When CoNbTe2 [Cmce] is calculated with r2SCAN meta-GGA, the T_N is 111 K, the MFA critical temperature T_c is 344 K, the Weiss temperature θ_W is 209 K, the magnon bandwidth W is 284 meV and the maximum magnon velocity v_max is 23 km s⁻¹. When Ba2NiTeO6 [Fm-3m] is calculated with r²SCAN+U, the T_N is 20 K, the MFA critical temperature T_c is 51 K, the Weiss temperature θ_W is -141 K, the magnon bandwidth W is 25 meV, the maximum magnon velocity v_max is 16 km s⁻¹ and the minimum magnon velocity v_min is 3.3 km s⁻¹. When Ba2NiTeO6 (R-3m) is measured, the Néel temperature is 8.6 K (roughly, by magnetometry, on a polycrystal), the Curie-Weiss temperature is -128 K (along c, from the magnetic susceptibility, on a single crystal) and the highest magnon energy is 10 meV (roughly, at 2 K, by inelastic neutron scattering, on a polycrystal).